{"formula": "CrPTeS₃", "sg": "C2/m", "xc": "r2SCAN+rVV10", "highest spin moment in any atom-centred sphere [μB]": 2.73}
{"formula": "hafnium tungstate", "sg": "P2₁3", "case": "Hᵢ", "xc": "HSE", "(+1/0) level relative to the valence band maximum [eV]": 4.02, "(+1/0) level's depth below the conduction band minimum [eV]": 1.42, "(0/-1) level relative to the valence band maximum [eV]": 4.67, "(0/-1) level's depth below the conduction band minimum [eV]": 0.77}
{"formula": "W₂Ge", "sg": "P-31m", "xc": "TM", "computed E_gap [eV]": 0.00}
{"formula": "LiB6C", "sg": "Amm2", "xc": "r²SCAN", "average atomic basin volume of lithium from Bader analysis [Å3]": 3.0, "average atomic basin volume of boron from Bader analysis [Å3]": 7.4, "average atomic basin volume of carbon from Bader analysis [Å3]": 12.2}
{"formula": "Al₆PtCo", "sg": "P-6m2", "xc": "GGA-PBEsol", "cell volume per atom [Å^3/atom]": 14.8}
{"formula": "C₅H₅AgClN₃O₃", "sg": "P2₁2₁2", "case": "Vac_N, 4c (0.07, 0.65, 0.17)", "xc": "r2SCAN+rVV10 with HSE06 band edges", "(+1/0) level relative to the valence band maximum [eV]": 0.82, "(+1/0) level's depth below the conduction band minimum [eV]": 2.90, "(0/-1) level relative to the valence band maximum [eV]": 2.61, "(0/-1) level's depth below the conduction band minimum [eV]": 1.11}
{"formula": "Ni₃Cs₄O₆", "sg": "P-1", "xc": "r2SCAN+U shifted to the HSE06 gap", "computed offset of the absorption onset above the band gap [eV]": 0.13, "direct-transition absorption onset at α = 10 × 10⁴ cm⁻¹ [eV]": 2.45, "α_dir(589 nm) [per μm]": 0.00, "ideal PCE at 0.5 μm absorber thickness (direct transitions only) [%]": 15.6}
{"formula": "Co2FeSi", "sg": "Fm-3m", "case": "+1.5% biaxial strain in the (001) plane", "xc": "r²SCAN", "electronic DOS in a window of about ±0.2 eV centered on the Fermi energy [states/eV per atom]": 0.171, "Fermi velocity averaged over the Fermi surface [10⁵ m/s]": 9.217, "spin polarisation near the Fermi level [%]": 68.49, "largest on-site spin moment [μB]": 3.140, "strain energy E_s [meV/atom]": 5.155, "average in-plane stress (σ_xx + σ_yy)/2 (tensile > 0) [GPa]": 5.044, "experiment": "unstrained Co2FeSi (L2_1 full Heusler, Fm-3m): ordered moment 2.6 μB (for Fe, 300 K, XMCD at L2)"}